First-principles data

## BaRhBi2 [Cmcm]
r2SCAN+rVV10 results
volume: 29.6 Å³ per atom

## body-centered cubic Mo, at a temperature of 600 K
r2SCAN meta-GGA results
remark: metallic, and in good metals electrons carry most of the heat; by r2SCAN, their part is 130 W/(m K) at 300 K; the lattice part leaves out scattering by electrons, so may be too high
lattice thermal conductivity: 57 W/m-K
κ_lat without phonon-isotope scattering: 110 W/m-K
lattice thermal conductivity of a polycrystal with 100 nm grains: 36 W/m-K
lattice thermal diffusivity: 22 mm²/s
CV per unit volume: 2.60 MJ/(m³ K)
anharmonic linewidth/frequency (heat-capacity-weighted, %): 0.19

## WNi4Ir [F-43m]
r2SCAN meta-GGA results
magnetic moment per atom: 0.29 μB/atom

## Sc3Zr3TiN8 [R-3m]
r2SCAN meta-GGA results
ρλ product along the least favorable axis: 26.2 ×10⁻¹⁶ Ω m²

## In2TeSe [I41/amd]
r2SCAN+rVV10 results
indium electric field gradient (Vzz): 5.50 ×10²¹ V/m²
EFG asymmetry (In): 0.52
In NQCC (absolute value): 103 MHz
highest nuclear quadrupole resonance frequency of indium: 16.7 MHz
tellurium electric field gradient (Vzz): -6.65 ×10²¹ V/m²
EFG asymmetry (Te): 0.00

## Ba2InSnS5 [Cmc21]
r2SCAN+rVV10 results
ΔEf: -1.45 eV atom⁻¹

## CrB-type VB [Cmcm]
r2SCAN meta-GGA results
magnetic moment per atom: 0.00 μB/atom

## Y2C electride [R-3m]
PBE+D3 results
volume: 22.3 Å³ per atom
observed: volume = 22.71 Å³/atom (diffraction)

## Ge4Te3Se [P-1]
r2SCAN+D4 results
modulus of rigidity (G): 14 GPa
tensile modulus: 36 GPa

## Fe2Ti3V(PO4)6 [P1]
r2SCAN+U results
ΔEf: -2.63 eV atom⁻¹

## C17H17BrO4 [P-1]
r2SCAN+rVV10 results
bromine electric field gradient (Vzz): 73.6 ×10²¹ V/m²
EFG asymmetry (Br): 0.13
Br NQCC (absolute value): 549 MHz
highest nuclear quadrupole resonance frequency of bromine: 276 MHz

## ScCr6Ge6 [Amm2]
r2SCAN meta-GGA results
scandium electric field gradient (Vzz): 1.48 ×10²¹ V/m²
EFG asymmetry (Sc): 0.26
Sc NQCC (absolute value): 7.89 MHz
highest nuclear quadrupole resonance frequency of scandium: 1.68 MHz